Computed values

DFT-r2SCAN gives Cr₅B₆ (Cmmm, #65) a bulk modulus of 253 GPa.
r2SCAN + spin-orbit coupling gives p-type conduction in Hg₂CdTeSe₂ (Cmc2₁, #36) (remark: The undoped crystal's own electrons and holes change the coefficient by 10 μV/K or more up to 10¹⁹ per cm³ at 300 K, up to 10²⁰ at 600 K and up to 10²⁰ at 900 K, and the second set's often at heavier doping and lower temperature too. Those values, of which some even have their sign reversed, hang on the gap, and on giving electrons and holes the same relaxation time. r2SCAN usually makes a gap too narrow. HSE06 gives these bands a gap of 0.29 eV) a highest power factor over relaxation time (300 K) of 4.2 ×10¹⁰ W/(m K² s), a highest power factor over relaxation time (600 K) of 14 ×10¹⁰ W/(m K² s) and a highest power factor over relaxation time (900 K) of 27 ×10¹⁰ W/(m K² s).
r2SCAN shifted to the HSE06 gap gives Ba₄Ga₂O₇ (P2₁/c, #14) an onset of direct absorption at 1 per μm of 5.14 eV, a theoretical onset above band gap of 0.09 eV, an onset of direct absorption at 10 per μm of 5.96 eV, a direct absorption at 589 nm of 0.00 per μm and an efficiency of an ideal solar cell 0.5 μm thick by direct absorption of 0.0 %.
r2SCAN+rVV10 gives the P2/c ScNbO₄(110)/Fd3̄m Ca₂Ta₂O₇(110) interface a work of separation of 1.16 J/m², a shortest distance across of 1.99 Å and an interface dipole of 0.58 eV.
r2SCAN+rVV10 predicts that CaGaI₃ (C2/m, #12) has a formation energy of -1.19 eV/atom.
r2SCAN+U+rVV10 predicts that Pb₂MnI₆ (P3̄1m, #162) has an electron density of states mass of 1.1 m_e, an effective density of conduction states at 300 K of 2.7e+19 per cm³, a distance to the next conduction band of its spin of 0.03 eV, a hole mass of 0.87 m_e, a hole density of states mass of 1.0 m_e and an effective density of valence states at 300 K of 2.6e+19 per cm³.
r2SCAN+rVV10 gives the P6₃mc MoN(101̄0)/Pm3̄m LaCd(100) interface a work of separation of 3.37 J/m², a shortest distance across of 2.48 Å and a contact potential of 2.00 eV.
r2SCAN+rVV10 with HSE06 band edges predicts that P6₃/mmc Re(101̄0) on top of Fm3̄m BaO(100) (remark: this method failed a lab check: a barrier's change between two metals on one substrate) has an electron barrier of 0.08 eV and a hole barrier of 3.15 eV.
DFT-r2SCAN gives WMo3S8 (P-6m2) a mean electronic permittivity of 11.50, a mean static permittivity of 11.5, a mean polar phonon of 49 meV and a mean phonon of 36 meV.
DFT-r2SCAN predicts that ThCu₄Au (F4̄3m, #216) has a unscreened plasma energy of free electrons of 4.16 eV, a lowest plasmon of 11.89 eV, a sunlight absorbed by an opaque piece of 44 %, a daylight through a 10 nm film of 14 % and a mean interband ε2 from 800 to 2500 nm of 20.
DFT-r2SCAN predicts that an Y₅Si₃/Si(111) stack has an interface energy of 0.47 J/m².
DFT-r2SCAN predicts that Fe₃Co₂ (I4/mmm, #139) has a mean Bader charge (Fe) of 0.17 e and a mean Bader charge (Co) of -0.26 e.
GFN1-xTB (tight binding) predicts that 3R-MoSe₂ (R3m, #160) (-0.75% uniaxial deformation along [112̄0]) (remark: without LO-TO splitting) has a highest zone-center phonon frequency of 291 cm-1. Measurements on MoSe2 (monolayer, P63/mmc) find a highest zone-centre phonon of 355.1 cm⁻¹ (monolayer, 4 K, near-resonant Raman).
r2SCAN+rVV10 gives Rb3TlBr4 (I4/mmm) an electrons per atom (filled shells, Rb 4p) of 6.0, a band centre from the valence band top (filled shells, Rb 4p) of -9.66 eV, an electrons per atom (filled shells, Tl 6s) of 2.0, a band centre from the valence band top (filled shells, Tl 6s) of -3.67 eV, an electrons per atom (filled shells, Tl 6p) of 0.8 and an electrons per atom (filled shells, Br 4p) of 5.7.
PET-OMat-S (machine-learned potential) gives Ti₅VNiPd (Pmm2, #25) (+4.5% isotropic strain within the (100) plane) a lowest optical phonon at the zone centre (negative if imaginary) of 113.9 cm⁻¹.
DFT-r2SCAN predicts that Rb2CdThO4 (P2/m) has an energy above hull of 46 meV/atom, a cohesive energy of 4.81 eV/atom, a density of 6.68 g/cm³ and a formation energy with spin-orbit coupling of -2.328 eV/atom.
DFT-r2SCAN gives PaHfO₄ (P2/c, #13) a volume of 13.3 Å³/atom.
HSE06 + spin-orbit coupling predicts that p-type conduction in InAl₂N₃ (Cmc2₁, #36) has a Seebeck coefficient at 900 K (doping 1e+18 per cm³) of 848 μV/K, a Seebeck coefficient at 900 K (doping 1e+19 per cm³) of 649 μV/K, a Seebeck coefficient at 900 K (doping 1e+20 per cm³) of 452 μV/K and a Seebeck coefficient at 900 K (doping 1e+21 per cm³) of 257 μV/K.
DFT-r2SCAN predicts that Ti2Fe2Ir2InGa (P-4m2) has a states at Fermi level with spin-orbit coupling of 0.36 per eV per atom.
DFT-r2SCAN predicts that Ca₃Ge₂Si₂ (Immm, #71) has a states at the Fermi level of 0.47 per eV per atom.
DFT-PBEsol predicts that ordered In₂S₂Te₀.₅Se₀.₅ (Imm2, #44) (under +1.5% shear between [010] and [001]) has a lowest optical phonon at the zone centre (negative if imaginary) of 32.70 cm⁻¹, a mean electronic relative permittivity of 5.633 and a long-wavelength refractive index (mean over directions) of 2.373.
DFT-r2SCAN predicts that Sr₂ZnAsN (P2₁/m, #11) has a bulk modulus of 56 GPa.
r2SCAN+rVV10 shifted to the HSE06 gap gives CsMgPuSe₃ (Cmcm, #63) an onset of direct absorption at 1 per μm of 3.03 eV, a theoretical onset above band gap of 0.20 eV, an onset of direct absorption at 10 per μm of 4.07 eV, a direct absorption at 589 nm of 0.00 per μm and an efficiency of an ideal solar cell 0.5 μm thick by direct absorption of 2.1 %.
DFT-r2SCAN gives CaPdGa₂Ge (Imm2, #44) a volume of 18.8 Å³/atom.